First-principles data

r²SCAN+SOC predicts that BaSrCdBr6 [Imm2] has a formation energy of -2.0 eV per atom. LDA gives HfVO4 [I41md] (remark: doubtful: it includes the strain energy of another functional's geometry) a formation energy of -3.3 eV per atom. HSE predicts that Zr4In3 [P6/mmm] has a formation energy of -0.4 eV per atom. r²SCAN gives HfZrNiAs [P21/m] a formation energy of -0.9 eV per atom. r²SCAN gives Ni9ZnAs2 [I4/mmm] a formation energy of -0.1 eV per atom. r²SCAN predicts that Cd4OS3 [Pmn21] has a formation energy of -0.9 eV per atom. vdW-DF2 predicts that Sr2PdLi [P4/mmm] has a formation energy of -0.5 eV per atom. r²SCAN gives NaLiLa2Ti4O12 [P1] a formation energy of -3.3 eV per atom. r²SCAN gives NaCuCl2 [Pnma] a formation energy of -1.3 eV per atom. r²SCAN gives Nb4Ru4Ir [I4/mmm] a formation energy of -0.3 eV per atom. HSE predicts that Hf2Ni2GaBi [I-42d] (remark: doubtful: it includes the strain energy of another functional's geometry) has a formation energy of -0.6 eV per atom. r²SCAN+rVV10 gives C13H22O [P-1] a formation energy of -0.1 eV per atom. LDA predicts that KTlS [P21/m] has a formation energy of -0.8 eV per atom. LDA gives Co2PtGa3 [P4/mmm] (remark: doubtful: it includes the strain energy of another functional's geometry) a formation energy of -0.4 eV per atom. HSE predicts that Ge7Se [P2/m] has a formation energy of 0.0 eV per atom. r²SCAN+U predicts that Li6Ni2O7 [P-1] has a formation energy of -1.6 eV per atom. PET-OMat-S (machine-learned potential) predicts that Mn2Co4AlGe [P4/mmm] (1 + 1 superlattice) has a formation energy of -0.3 eV per atom. GGA-PBEsol gives Tl2PbCl6 [P-3m1] a formation energy of -0.9 eV per atom. r²SCAN predicts that K4CuSi2O7 [P-1] has a formation energy of -2.3 eV per atom. r²SCAN predicts that NaCdAs [P4/nmm] has a formation energy of -0.5 eV per atom. PET-MAD-S 1.6 (machine-learned potential) predicts that FrBiBr6 [R-3] has a formation energy of -1.0 eV per atom. GGA-PBEsol gives Sr2Cu2AlGaN2 [P21/m] (2 + 2 superlattice) a formation energy of -0.5 eV per atom. r²SCAN+rVV10 gives WNCl3 [P-1] a formation energy of -1.0 eV per atom. r²SCAN predicts that Bi2MgO6 [P321] has a formation energy of -1.3 eV per atom. MS-PBEl gives Cd2Sn2AsP3 [Fmm2] a formation energy of -0.1 eV per atom. r²SCAN predicts that BaCa4Au2 [P21/m] has a formation energy of -0.5 eV per atom. r²SCAN+rVV10 predicts that Zr3S4 [Cmmm] has a formation energy of -1.8 eV per atom. r²SCAN gives MgHfPt2Al2 [P-3m1] a formation energy of -0.9 eV per atom. r²SCAN predicts that Sr19Cu19O41 [Cmmm] has a formation energy of -1.9 eV per atom. r²SCAN gives Cu3Mg2SbO6 [R-3c] a formation energy of -1.7 eV per atom. Experiment gives TiRu (Pm-3m) a formation enthalpy of -154 kJ/mol (by calorimetry). PBE+D3 gives B2 TiRu a formation energy of -0.8 eV per atom. r²SCAN gives TaCo3 [R-3m] a formation energy of -0.1 eV per atom.